- orthorhombic Co7Ni3 (Amm2): r²SCAN net magnetic moment 1.51 μB per atom
- L12 Pd3V, +2.25% uniaxial deformation along [111], cell otherwise fixed: HSE (remark: not the ground state) calculated band gap 0.00 eV
- monoclinic AcIO2Pb (P2_1/m): r2SCAN+rVV10 mean electron effective mass 0.56 electron masses
- alpha-O7V2Zn2: r²SCAN lattice constant a 7.469 Å, lattice constant b 8.263 Å, lattice constant c 10.10 Å, density 3.950 g/cm³, mean distance to the nearest neighbour 1.741 Å, β of the conventional cell 111.6 ° [experiment: a = 7.434, b = 8.325, c = 10.095 Å (powder X-ray diffraction, on the paper's own axes)]
- triclinic Ca8Fe5O24W3 (P-1): r2SCAN+U net magnetic moment 0.35 μB per atom
- orthorhombic CmTeI (Pmmn): r2SCAN+rVV10 mean electron effective mass 2.50 electron masses
- tetragonal B4Sc (P4/mbm): r²SCAN phonon energy below which half of the resistivity at 77 K lies 17 meV
- orthorhombic AlKP2(100) (C222_1): r²SCAN (remark: may be polar) surface energy 0.94 J/m²